Crystal  Symmetry  Case  measured  Method  Remark  Mean atomic volume [Å³ per atom]
magnesium cobalt germanide (Mg₃Co₄Ge₃)  P4/mmm, #123  -  -  r2SCAN  -  15.6
AuBiAs  P3m1  -  -  HSE06  -  23.4
KGeIO6  P312  -  -  r2SCAN  -  14.7
iron gallium antimonide (Fe₃GaSb₂)  P6/mmm, #191  -  -  PBEsol  -  16.1
YMg₄Rh intermetallic  Pmma, #51  -  -  r2SCAN  -  22.0
Cu₂CdGeTe₄  Fmm2, #42  -  -  PET-MAD-S 1.6+D3(BJ) (machine-learned potential)  -  28.1
Y₃RhIr₂Sn₃ intermetallic  P6̄2m, #189  -  -  r2SCAN  -  21.0
lead tin telluride (PbSnTe₂)  P2₁/m, #11  -  -  rev-vdW-DF2  doubtful: it relaxed to a cell whose proportions differ from the given one's by over 8%  33.4
Ce₂ScB₆C₃  P6/mmm, #191  -  -  r2SCAN  -  11.0
lithium zirconium tungsten nitride (Li₂ZrWN₄)  Pc, #7  -  -  r2SCAN  -  12.3
K₃Au₂ intermetallic  Immm, #71  -  -  r2SCAN  -  34.6
AuHg₂GaSe₃S  Cm, #8  -  -  r2SCAN  -  26.0
Cu3Al  P63/mmc  -  -  EAM (force field)  -  11.6
Fe6SnGe  P4/mmm  -  -  MACE-MPA-0 (machine-learned potential)  -  13.0
GaAl2BN4  I-4  -3% biaxial strain in the (001) plane  -  PET-MAD-S 1.6 (machine-learned potential)  -  9.0
rock-salt CsF  Fm-3m  -  volume = 27.11 Å³/atom (diffraction)  r2SCAN-L  -  27.0
ordered Mn₅Ge₁.₅Si₁.₅  P6̄2m, #189  -  -  r2SCAN  -  13.3
Ag₃PtI₂Cl₆  C2/m, #12  -  -  r2SCAN+rVV10  -  24.9
MgSbSeSI  C2/m, #12  -  -  vdW-DF  -  29.2
Y₁₃In₂ intermetallic  P1̄, #2  -  -  r2SCAN  -  31.6
Ca₂Pd₂Ga intermetallic  C2/c, #15  -  -  r2SCAN  -  21.3
La₅As₂O₁₀Br  C2/m, #12  -  -  r2SCAN  -  17.0
lanthanum yttrium arsenide (LaYAs₂)  R3̄m, #166  -  -  r2SCAN+rVV10  -  26.9
Na2BaCuF8  P-1  -  -  r2SCAN  -  13.0
nickel cobalt telluride (NiCo₃Te₈)  R3̄m, #166  -  -  r2SCAN+rVV10  -  23.6
LaAgAu  Pmma  -  -  r2SCAN  -  24.6
iron tungsten chloride (FeW₂Cl₁₀)  C2/c, #15  -  -  r2SCAN+U+rVV10  -  24.3
calcium manganese iodide (Ca₃MnI₈)  R3̄m, #166  -  -  r2SCAN+U+rVV10  -  38.9
Co₃Ni₂Pd₂ intermetallic  C2/m, #12  -  -  r2SCAN  -  12.2
CsCdSbP2  C2/m  -  -  PET-MAD-S 1.6 (machine-learned potential)  -  30.8
Zr(NH₃)F₄  P1̄, #2  -  -  r2SCAN+rVV10  -  9.6
NiIn2  Fm-3m  -1% biaxial strain in the (001) plane  -  vdW-DF3-opt1  -  19.0